{"formula": "half-Heusler TiNiGe", "case": "at 6 GPa", "xc": "DFT-PBEsol", "calculated minimum direct band gap [eV]": 1.367}
{"formula": "CoSe₂Cl₂", "sg": "P2/m, no. 10", "xc": "r2SCAN+rVV10", "solar absorptivity of a planar surface [%]": 61, "plasmonic figure of merit −ε′/ε″ at 1064 nm": 0.00, "reflectivity at 1064 nm [%]": 54, "visible light transmission (VLT) at 10 nm film thickness [%]": 53, "reflectivity difference ΔR between polarisations at λ = 1064 nm [points]": 52}
{"formula": "PaPtSi", "sg": "P6₃/mmc, no. 194", "xc": "DFT-r2SCAN", "net magnetic moment μ [μB per atom]": 0.00}
{"formula": "Rb₃OBr", "sg": "Pm-3m, no. 221", "xc": "r2SCAN+rVV10", "mass per unit volume [g cm⁻³]": 3.66, "energy relative to competing phases [meV atom⁻¹]": 20, "atomisation energy per atom [eV/atom]": 2.82}
{"formula": "Sr₂CoSbO₆", "sg": "P-1, no. 2", "case": "double counting: following, kelvin: 600", "xc": "PBEsol+DMFT at 600 K, paramagnetic", "calculated energy gap of the paramagnetic state from dynamical mean-field theory [eV]": 3.0, "maximum persistent local moment μ_loc (one Cartesian component, paramagnetic DMFT) [μB]": 3.7, "largest DMFT instantaneous local moment m_inst along the spin quantisation axis [μB]": 3.73}
{"formula": "MgCo₃B₂", "sg": "P6/mmm, no. 191", "xc": "DFT-PBE", "mass per unit volume [g cm⁻³]": 6.06, "energy relative to competing phases [meV atom⁻¹]": -14, "atomisation energy per atom [eV/atom]": 5.13, "DOS at EF [per eV per atom]": 0.32}
{"formula": "cubic CsSnCl₃", "xc": "DFT-r2SCAN", "electronic contribution to the dielectric constant": 5.19}
{"formula": "stannite Cu2ZnGeS4", "sg": "I-42m", "xc": "r2SCAN+rVV10", "average volume per atom [Å3/atom]": 18.3}
{"formula": "Tl₄SiS₄", "sg": "I-4, no. 82", "xc": "r2SCAN+rVV10", "formation energy [eV/atom]": -0.54}
{"formula": "CaHgO2", "sg": "R-3m", "case": "temperature: 300, bands: hse06, carriers: holes, doping: 19", "xc": "strained cells' levels (r2SCAN, without spin-orbit coupling)", "hole deformation potential [eV]": 0.9}
{"formula": "Mg2PtAu3", "sg": "P4/mmm", "xc": "DFT-r2SCAN", "formation energy [eV/atom]": -0.51}
{"formula": "BaNb4O6", "sg": "P4/mmm", "xc": "r2SCAN+rVV10", "net magnetic moment μ [μB per atom]": 0.00}
{"formula": "TiPdSb", "sg": "F-43m, no. 216", "xc": "DFT-PBE", "average volume per atom [Å3/atom]": 20.3}
{"formula": "CsBaCrF₆", "sg": "F-43m, no. 216", "xc": "r2SCAN+U", "remark": "the magnetic order is undecided", "maximum local moment m_max [μB]": 2.39, "Js [T]": 0.23, "FM stabilisation energy against the most favourable competing order [meV per magnetic atom]": 0.0}
{"formula": "B2O3", "sg": "P63/mcm", "expt.": "B2O3 (amorphous, vitreous): density 1.8766 g/cm³ (273 K); B2O3 (phase not stated): cohesive energy 6.467 eV per atom (heats of formation)", "xc": "r2SCAN+rVV10", "mass per unit volume [g cm⁻³]": 1.75, "atomisation energy per atom [eV/atom]": 6.74}
{"formula": "BAlP₂", "sg": "P3m1, no. 156", "xc": "PET-MAD-S 1.6+D3(BJ) (machine-learned potential)", "average volume per atom [Å3/atom]": 15.7}
{"formula": "Sr₄Ca₃Nb₈O₂₄", "sg": "Pm, no. 6", "case": "wavelength: 633, thickness: 10", "xc": "DFT-r2SCAN", "lowest principal plasma energy [eV]": 3.87, "ratio of the second-largest to the largest principal plasma energy": 0.99, "width of the photon-energy range with indefinite permittivity [eV]": 0.00, "⟨ε2^inter⟩ (λ = 800–2500 nm)": 1.0}
{"formula": "zinc-blende BeTe", "case": "+0.75% biaxial strain in the (001) plane", "xc": "DFT-PBEsol", "strain energy Es [meV atom⁻¹]": 0.790, "average in-plane stress (tensile positive) [GPa]": 0.784}
{"formula": "GaAl2NP2", "sg": "P3m1", "xc": "DFT-PBEsol", "bulk modulus B [GPa]": 103}
{"formula": "VTcBr₂Cl₄", "sg": "C2, no. 5", "xc": "r2SCAN+U+rVV10", "layer exfoliation energy [meV/Å^2]": 13.2}
{"formula": "Mn₂WF₇", "sg": "P-1, no. 2", "xc": "r2SCAN+U", "mass per unit volume [g cm⁻³]": 5.33}
{"formula": "zinc-blende BeS", "sg": "F-43m", "expt.": "band gap 5.5 eV", "xc": "DFT (LDA)", "calculated bandgap [eV]": 2.90}
{"formula": "ZrSiO₄", "sg": "Cmmm, no. 65", "expt.": "ZrSiO4 (zircon, I41/amd): electronic permittivity 3.84 (above 10^12 Hz), refractive index 1.95 (average)", "xc": "DFT-PBEsol", "wavenumber of the lowest-lying optical phonon at the Brillouin zone centre (negative if imaginary) [1/cm]": 133.7, "direction-averaged optical dielectric constant": 4.588, "mean long-wavelength refractive index": 2.142}
{"formula": "Ca₂TiO₄", "sg": "Pbca, no. 61", "xc": "DFT-PBEsol", "ε(0)": 62.0}
{"formula": "wurtzite InN", "sg": "P6₃mc, no. 186", "case": "-2.4% biaxial strain in the (0001) plane", "expt.": "InN (P63mc): C44 55 GPa (film, grazing-incidence inelastic x-ray scattering)", "xc": "DFT-PBEsol", "elastic stiffness constant C44 [GPa]": 42.44, "strain energy Es [meV atom⁻¹]": 14.70, "average in-plane stress (tensile positive) [GPa]": -6.425, "Poisson's ratio (Voigt–Reuss–Hill average)": 0.347, "longitudinal sound speed in the polycrystalline material [km s⁻¹]": 5.612, "S-wave velocity of the polycrystalline material [km s⁻¹]": 2.714}
{"formula": "Ca₂ZnMoN₄", "sg": "I-4, no. 82", "xc": "DFT-r2SCAN", "average volume per atom [Å3/atom]": 14.9}
{"formula": "MgZr₂N₂I₄", "sg": "C2/m, no. 12", "xc": "DFT-HSE06", "calculated Eg^dir [eV]": 3.15}
{"formula": "Mg2Ir3As", "sg": "P63/mmc", "xc": "DFT-r2SCAN", "formation energy [eV/atom]": -0.38}
{"formula": "Mn6V2O11", "sg": "P-1", "xc": "r2SCAN+U", "maximum local moment m_max [μB]": 4.03, "Js [T]": 0.00, "FM stabilisation energy against the most favourable competing order [meV per magnetic atom]": -56}
{"formula": "cubic BAs", "sg": "F-43m", "xc": "DFT-PBE", "hole conductivity effective mass (directional harmonic mean) [mₑ]": 0.232}
{"formula": "Ti₉Mo₂Re₆Cd₂", "sg": "I4/mmm, no. 139", "xc": "r2SCAN+rVV10", "mass per unit volume [g cm⁻³]": 10.93, "atomisation energy per atom [eV/atom]": 5.92, "DOS at EF [per eV per atom]": 0.75}
{"formula": "CuCo2S3", "sg": "Cc", "xc": "DFT-r2SCAN", "calculated bandgap [eV]": 0.00}